DFT results

Compound  Symmetry  Theory  Remark  Result  experiment
monoclinic NiSc₂O₅ (nickel scandium oxide)  No. 12  PET-MAD, harmonic, on a structure that the potential relaxed and DFT didn't  -  ratio of the lowest phonon gap's upper edge to its lower (1 if there is no gap) by a learned potential 1; zero-point energy by a learned potential 75.6 meV per atom; vibrational entropy at 298 K by a learned potential 116.0 J/(mol K)  -
CaCePd2P2  P-3m1  DFT-r2SCAN  -  energy above hull 0.0 meV/atom; cohesive energy 4.78 eV/atom; states at Fermi level 0.67 per eV per atom; unenhanced Sommerfeld coefficient 9.54 mJ/(mol K²); density 6.32 g/cm³  -
orthorhombic Rh-In-Sn compound Rh₂InSn₃  No. 42  PBEsol+DMFT  -  electronic heat capacity coefficient γ 6.882 mJ/(mol K²)  -
LaRh2Pt  R-3m  DFT-r2SCAN  -  energy above hull 0.0 meV/atom; cohesive energy 5.87 eV/atom; states at Fermi level 0.48 per eV per atom; unenhanced Sommerfeld coefficient 4.52 mJ/(mol K²); density 12.14 g/cm³; formation energy with spin-orbit coupling -0.741 eV/atom  -
orthorhombic Sr-Ni-Sn compound Sr₂Ni₃Sn₅  No. 72  DFT-r2SCAN  -  energy above hull 37 meV/atom; cohesive energy 3.81 eV/atom; states at Fermi level 0.42 per eV per atom; unenhanced Sommerfeld coefficient 10.0 mJ/(mol K²); density 7.06 g/cm³; formation energy with spin-orbit coupling -0.422 eV/atom  -
cubic Mn₂₂AlC₆ (manganese aluminum carbide)  No. 225  DFT-r2SCAN  -  energy above hull 88 meV/atom; cohesive energy 4.16 eV/atom; states at Fermi level 0.61 per eV per atom; unenhanced Sommerfeld coefficient 42.0 mJ/(mol K²); density 7.07 g/cm³  -
orthorhombic BiScO₃ (bismuth scandium oxide)  No. 62  DFT-r2SCAN  -  isochoric heat capacity (50 K) 21.5 J/(mol K); isochoric heat capacity (100 K) 48.0 J/(mol K); isochoric heat capacity (200 K) 86.5 J/(mol K); isochoric heat capacity (298 K) 103.5 J/(mol K); isochoric heat capacity (600 K) 118.5 J/(mol K); isochoric heat capacity (1000 K) 122.5 J/(mol K)  -
Sr2CuSn3  Fmmm  DFT-r2SCAN  -  energy above hull 11 meV/atom; cohesive energy 3.44 eV/atom; states at Fermi level 0.20 per eV per atom; unenhanced Sommerfeld coefficient 2.76 mJ/(mol K²); density 5.55 g/cm³; formation energy with spin-orbit coupling -0.567 eV/atom  -
Mg2SeS  R-3m  DFT-r2SCAN  -  vibrational entropy (50 K) 6.8 J/(mol K); vibrational entropy (100 K) 31.6 J/(mol K); vibrational entropy (200 K) 80.8 J/(mol K); vibrational entropy (298 K) 116.0 J/(mol K); vibrational entropy (600 K) 182.8 J/(mol K); vibrational entropy (1000 K) 233.2 J/(mol K)  -
MgCr2O4  Fd-3m  r2SCAN, quasi-harmonic to first order, at constant pressure, with the electrons' part, if any  -  heat capacity at constant pressure at 300 K by r2SCAN 125.3 J/(mol K)  heat capacity = 126.8 J/(mol K) (298.15 K, evaluated compilation)
amorphous Si₀.₈₈Zr₀.₁₂O₀.₂₄N₁.₁₇  -  r2SCAN+rVV10  a learned potential made the glass  vibrational entropy at 300 K 1.37 k_B per atom; zero-point energy 106 meV/atom  -
rhombohedral Pd-Ag compound PdAg₆  No. 166  PBEsol+DMFT  -  electronic heat capacity coefficient γ 4.130 mJ/(mol K²)  -
tetragonal Al₅P₂As₂Sb  No. 119  PET-OMAD-S (machine-learned potential)  -  lowest optical phonon at the zone centre (negative if imaginary) 61.32 cm⁻¹; mean linear thermal expansion coefficient at 300 K 3.213 10⁻⁶/K; mean Grüneisen parameter at 300 K 0.423; heat capacity at constant pressure at 300 K 217.9 J/(mol K); entropy at 298.15 K 274.2 J/(mol K)  -
Pt3Ni7  Amm2  PBEsol+DMFT  -  electronic heat capacity coefficient γ 109.4 mJ/(mol K²)  -
HfNiSi  Pnma  DFT-r2SCAN  -  specific heat at 300 K 0.258 J/(g K); electrons part of heat capacity 0.6 J/(mol K)  -
orthorhombic V-Mo compound VMo  No. 65  PBEsol+DMFT  -  electronic heat capacity coefficient γ 4.532 mJ/(mol K²)  -